First-principles data

r2SCAN+rVV10 gives Sn3As4 in P-43m, cubic (evaluated at temperature T = 300 K) a phonon frequency at which cumulative κ_lat reaches 50% of the total of 42 cm-1 and a phonon frequency at which cumulative κ_lat reaches 90% of the total of 82 cm-1.
r2SCAN+rVV10 predicts that the (1-10) surface plane of zirconium(II) bromide (ZrBr2) in P-1, triclinic has an E_surf of 0.24 J/m².
r2SCAN + spin-orbit coupling predicts that Au2Se4O11 in C2/c, monoclinic has a hole-band spin splitting of 0.00 meV, a k-linear spin-splitting coefficient of the valence band of 0.00 eV Å, a spin splitting Δ_CB of 0.00 meV and a spin-splitting coefficient α_CB of 0.00 eV Å.
r2SCAN meta-GGA gives MgBaSiS4 in P21/m, monoclinic an elastic constant C44 of 19.3 GPa, an elastic constant C55 of 23.3 GPa, an elastic constant C66 of 13.8 GPa, an elastic constant C15 of -12.5 GPa, an elastic constant C25 of -3.7 GPa and an elastic constant C35 of 1.0 GPa.
r2SCAN meta-GGA predicts that Al7Cu2Y3 in R-3m, rhombohedral has a G-modulus of 72.0 GPa, a Young's modulus of elasticity of 172 GPa, a Poisson's coefficient ν of 0.20, a mass density of 4.41 g/cm³, a bulk modulus of 94.8 GPa and a universal elastic anisotropy index of 0.05.
HSE06 hybrid DFT predicts that CaBi2F8 in C2/m has a calculated E_g of 5.88 eV.
r2SCAN+U and PBEsol+U predicts that Ba3Cr2WO9 in P63/mmc has a highest longitudinal-optic (LO) polar mode frequency of 726 cm-1.
r2SCAN meta-GGA gives HoGdO2Se in P3m1, trigonal a principal EFG component V_zz at the Gd site of -0.58 ×10²¹ V/m², an electric field gradient asymmetry η at the gadolinium nucleus of 0.02, a Gd NQCC (absolute value) of 17.7 MHz, a highest zero-field quadrupole resonance frequency of the Gd nuclei of 8.87 MHz, a principal EFG component V_zz at the Se site of 6.07 ×10²¹ V/m² and an electric field gradient asymmetry η at the selenium nucleus of 0.00.
r2SCAN+rVV10 gives the Al-terminated V2AlC (0001)–Cu (001) interface an interface separation energy of 3.70 J/m², a W_ad (capped at 2γ_metal) of 3.70 J/m², a θ_c of 33.7 deg and an interfacial distance of 1.98 Å.
r2SCAN meta-GGA gives PdIr2RhLa6 in R3, rhombohedral a shortest La–Rh distance of 2.87 Å, a shortest La–Ir distance of 2.92 Å and a shortest La–Pd distance of 2.97 Å.
MS1 predicts that the (101) surface of Sr3Ga2O6 in I4/mmm (11.3 Å film) has a conduction band minimum below the vacuum level of 3.06 eV.
r2SCAN meta-GGA gives sodium rhenate(VII) (NaReO4) in I41/a, tetragonal a net magnetization of 0.00 Bohr magnetons per atom.
r2SCAN meta-GGA predicts that PdMnSc2C in P4/mmm, tetragonal has a Mn NQCC (absolute value) of 134 MHz, a highest zero-field quadrupole resonance frequency of the Mn nuclei of 40.2 MHz, a principal EFG component V_zz at the Pd site of 6.76 ×10²¹ V/m², an electric field gradient asymmetry η at the palladium nucleus of 0.16, a Pd NQCC (absolute value) of 108 MHz and a highest zero-field quadrupole resonance frequency of the Pd nuclei of 32.2 MHz.
r2SCAN+rVV10 gives AlGa2PSe3 in Cm, monoclinic a G-modulus of 32 GPa and a Young's modulus of elasticity of 80 GPa.
r2SCAN meta-GGA predicts that Mg2AgZn16 in R3m has an interband contribution to ε_2 at 3 eV of 11 and an interband contribution to ε_2 at 5 eV of 2.2.
r2SCAN meta-GGA gives Pt3RhMo in Cm, monoclinic an average Mo Bader charge of 1.23 e, an average Rh Bader charge of -0.05 e and an average Pt Bader charge of -0.39 e.
r2SCAN meta-GGA gives ZnCo4Hf5 in P4/mmm, tetragonal a principal EFG component V_zz at the Zn site of 0.78 ×10²¹ V/m², an electric field gradient asymmetry η at the zinc nucleus of 0.00, a Zn NQCC (absolute value) of 2.29 MHz and a highest zero-field quadrupole resonance frequency of the Zn nuclei of 0.686 MHz.
HSE06 hybrid DFT gives MgCr7S12O48 in P1, triclinic a calculated E_g of 0.00 eV.
r2SCAN meta-GGA predicts that Au2AgCa8 in Cm, monoclinic has a number of electrons in occupied 4d states per Ag atom of 9.9, a centre of gravity of the occupied Ag 4d states with respect to the Fermi energy of -4.86 eV, a number of electrons in occupied 5d states per Au atom of 9.8 and a centre of gravity of the occupied Au 5d states with respect to the Fermi energy of -4.89 eV.
r2SCAN+rVV10 gives Rb3Ce2PaSe6 in C2/m a number of electrons in occupied 5f states per Pa atom of 1.9, a centre of gravity of the occupied Pa 5f states with respect to the Fermi energy of -1.10 eV, a number of electrons in occupied 4p states per Se atom of 4.8 and a centre of gravity of the occupied Se 4p states with respect to the Fermi energy of -3.77 eV.
LAK predicts that chalcopyrite copper thiogallate in I-42d, tetragonal has a c33 of 112 GPa, a c44 of 55.6 GPa and a c66 of 56.1 GPa.
r2SCAN meta-GGA gives SiO2 in C2/m a mass density of 4.08 g/cm³, a formation energy with respect to competing phases of 195 meV/atom and a cohesive energy (E_coh) of 6.28 eV per atom. Measurements on SiO2 (phase not stated) find a density of 2.6 g/cm³ (not fused silica). Measurements on SiO2 (α-quartz, P3121) find a cohesive energy of 1857 kJ/mol, or 6.416 eV per atom (298 K, atomisation enthalpy at 25 °C).
r2SCAN shifted to the HSE06 gap predicts that MnMgBaS3 in Cmcm, orthorhombic has a refractive index for 589 nm light polarised parallel to the a-axis of 2.38, an index of refraction for b-polarized light (589 nm) of 2.32 and a n (E ∥ c, λ = 589 nm) of 2.36.
r2SCAN meta-GGA predicts that LaZn3Ge in Cmcm has a critical temperature for superconductivity with Coulomb parameter μ* = 0.10 of 0.38 K and a critical temperature for superconductivity with Coulomb parameter μ* = 0.16 of 0.00 K.
r2SCAN meta-GGA gives ZnHf5Sb3 in P63/mcm, hexagonal an interband contribution to ε_2 at 0.5 eV of 58, an interband contribution to ε_2 at 0.75 eV of 46, an interband contribution to ε_2 at 1 eV of 38, an interband contribution to ε_2 at 1.25 eV of 33, an interband contribution to ε_2 at 1.5 eV of 29 and an interband contribution to ε_2 at 2 eV of 23.
r2SCAN meta-GGA gives W2Nb3Ta8 in P-1, triclinic an average Ta Bader charge of 0.17 e, an average Nb Bader charge of 0.09 e and an average W Bader charge of -0.83 e.
r2SCAN meta-GGA predicts that the Al2CuPd6(001) surface in Fmmm, orthorhombic (thickness t = 12.1 Å) has a vacuum work function of 4.74 eV.
r2SCAN+rVV10 predicts that C2H8MnN10 in P21 has a mean atomic volume of 9.9 Å³/atom. In the lab, C2H8MnN10 (P21) shows a volume of 10.64 Å³/atom (173 K, diffraction).
r2SCAN+rVV10 gives a film of Cmmm BiTi8O7 (010) on P-4m2 AlInP2 (100) [zincblende (110)] (remark: this method failed a lab check: work of separation) a work of separation per unit area of 0.981 J/m².
LAK predicts that SnC2N2Se2 in P-1, triclinic has a calculated minimum direct energy gap of 2.517 eV.
r2SCAN+rVV10 gives InGeSe in R-3m, rhombohedral a bulk modulus of 35 GPa.
r2SCAN+U predicts that RbMnF4·H2O in C2/c, monoclinic has a mass density of 3.41 g/cm³ and a formation energy with respect to competing phases of -1 meV/atom.